PBEsol run on Sr2PtAgN (space group P4/mmm) finished: Poisson's ratio (Hill average) = 0.281, longitudinal speed of sound in a polycrystal = 3.998 km/s, transverse speed of sound in a polycrystal = 2.205 km/s, elastic Debye temperature = 261.5 K
PBEsol run on Rb2MnI4 (space group I4/mmm) (remark: not the ground state) finished: Poisson's ratio (Hill average) = 0.338, longitudinal speed of sound in a polycrystal = 2.301 km/s, transverse speed of sound in a polycrystal = 1.139 km/s, elastic Debye temperature = 110.0 K
PBEsol run on Mo3Mn (space group Cmmm) finished: Poisson's ratio (Hill average) = 0.311, longitudinal speed of sound in a polycrystal = 6.431 km/s, transverse speed of sound in a polycrystal = 3.371 km/s, elastic Debye temperature = 462.4 K
PBEsol run on CsRbKSb (space group F-43m) finished: Poisson's ratio (Hill average) = 0.247, longitudinal speed of sound in a polycrystal = 2.530 km/s, transverse speed of sound in a polycrystal = 1.467 km/s, elastic Debye temperature = 141.2 K
HSE06 run on Nb2CrFe (space group Fm-3m) finished: Poisson's ratio (Hill average) = 0.290, longitudinal speed of sound in a polycrystal = 6.650 km/s, transverse speed of sound in a polycrystal = 3.618 km/s, elastic Debye temperature = 496.2 K
PBEsol run on Ba4AsTe3 (space group Pm-3m) finished: Poisson's ratio (Hill average) = 0.293, longitudinal speed of sound in a polycrystal = 3.228 km/s, transverse speed of sound in a polycrystal = 1.747 km/s, elastic Debye temperature = 169.1 K
PBEsol run on ZrNiSn half-Heusler finished: Poisson's ratio (Hill average) = 0.253, longitudinal speed of sound in a polycrystal = 5.492 km/s, transverse speed of sound in a polycrystal = 3.158 km/s, elastic Debye temperature = 393.9 K [observed: Poisson's ratio 0.262 (half-Heusler, polycrystal, RUS), Debye temperature 398 K (from elastic constants, speeds of sound)]
r2SCAN run on BiTlF6 (space group R-3) (remark: doubtful: two programs disagree under PBEsol) finished: Poisson's ratio (Hill average) = 0.239